formula & symmetry & method & result & experiment \\
\hline
zinc-blende magnesium telluride & - & HSE06+D3 & computed least direct gap 3.52 eV; density 3.93 g/cm³; energy above competing phases 68 meV/atom & band gap 3.67 eV (2 K); MgTe (wurtzite, P63mc): density 3.85 g/cm³ \\
tetragonal lanthanum copper oxyselenide (LaCuOSe) & P4/nmm & PBE & computed least direct gap 1.49 eV & band gap 2.82 eV (tetragonal, direct) \\
Ba3CaP2Cl2 & Cm & HSE06 & computed least direct gap 1.95 eV & - \\
Sr4TaVO8 & Cmmm & HSE06 & computed least direct gap 2.77 eV; computed band gap with spin-orbit coupling 2.67 eV & - \\